Calculations on Sm₂O₂Se (P-3m1, trigonal) with r2SCAN meta-GGA yield an energy of formation of -3.4 eV/atom. Calculations on Ca₃PN (R-3, rhombohedral) with optB88-vdW yield a net moment of 0.0 μB/atom. With PBE+D3, we obtain for a two-dimensional (2D) nanosheet of indium monotelluride (InTe) (P6₃/mmc, hexagonal) (1 layer) a cleavage energy of 0.3 J/m2. With r2SCAN meta-GGA, we obtain for RbCuF₆ (R-3, rhombohedral) a computed band gap of 1.3 eV. Calculations on VMnCo₃Sn (P-3m1, trigonal) with r2SCAN meta-GGA yield a largest atomic moment of 3.45 μB, a magnetisation of 1.06 T, a size of the spin polarisation at Fermi level of 100 % and a lead of parallel spins over the best other order of 19 meV per magnetic atom. With r2SCANh, we obtain for Ba₂ZnS₃ (Pnma, orthorhombic) an energy of formation of -2.0 eV/atom. With HSE06 hybrid DFT, we obtain for LuBiCl₆ (P2₁/m, monoclinic) a computed least direct gap of 4.65 eV. Calculations on Hg₃Ge (R-3m, rhombohedral) with r2SCAN+rVV10 yield a density of 11.85 g/cm³, an energy above competing phases of 133 meV/atom, a cohesive energy of 1.44 eV/atom and a states at Fermi level of 0.36 per eV per atom. With r2SCAN+rVV10, we obtain for BaPd2P2 (P4/mmm) a net moment of 0.0 μB/atom. Calculations on SnSi6C7 (R3m) with r2SCAN meta-GGA yield a hole mass (harmonic mean over directions) of 0.599 m_e. With HSE06 hybrid DFT, we obtain for BiInF₆ (R-3, rhombohedral) a computed least direct gap of 6.16 eV. Calculations on AlPb (P4/mmm, tetragonal) with DFT (PBE) yield a volume of 25 Å³/atom. With r2SCAN meta-GGA, we obtain for Na2Cu2Si2O7 (C2) a density of 3.64 g/cm³ and a cohesive energy of 5.05 eV/atom. With PBEsol, fully quasi-harmonic, we obtain for fluorite-type niobium dihydride (Fm-3m, cubic) a mean linear thermal expansion at 300 K in the full quasi-harmonic approximation by PBEsol of 5.0 10⁻⁶/K. Calculations on cubic cobalt(II) oxide (Fm-3m, cubic) with HSE06 hybrid DFT yield a computed band gap of 3.5 eV. With r2SCAN meta-GGA, we obtain for ScOs₂Si₂ (Pbcm, orthorhombic) a density of 10.84 g/cm³, a cohesive energy of 6.61 eV/atom and a states at Fermi level of 0.38 per eV per atom. Calculations on NpNi (Fd-3m, cubic) with r2SCAN meta-GGA yield a net moment of 0.0 μB/atom. With r2SCAN+rVV10, we obtain for HgMn₄Te₄ (I4/mmm, tetragonal) a density of 5.92 g/cm³ and a cohesive energy of 3.21 eV/atom. With r2SCAN+rVV10, we obtain for ordered Na₀.₅Li₀.₅GaS₂ (I-4, tetragonal) a shear modulus of 15.9 GPa and a Young's modulus of 42.7 GPa. With r2SCAN+U, we obtain for Fe₅Ti₉O₂₆ (P-1, triclinic) an energy of formation of -2.7 eV/atom. Calculations on Na2TaNbO6 (P21/c) with r2SCAN meta-GGA (remark: without LO-TO splitting) yield a top optical phonon of 930 cm-1. Calculations on HfSiC₂ (P6₃mc, hexagonal) with PET-MAD-S 1.6 (machine-learned potential) yield a lowest optical phonon at the zone centre (negative if imaginary) of 63.27 cm⁻¹. Calculations on KNa₂AuO₂ (Ibam, orthorhombic) with r2SCAN meta-GGA yield a volume of 16 Å³/atom. In the lab, KNa2AuO2 (Pnnm) shows a volume of 18.71 Å³/atom (diffraction). Calculations on strontium monoiodide (SrI) (Ibam, orthorhombic) with r2SCAN+rVV10 yield a density of 4.31 g/cm³, a cohesive energy of 3.04 eV/atom and a states at Fermi level of 0.248 per eV per atom.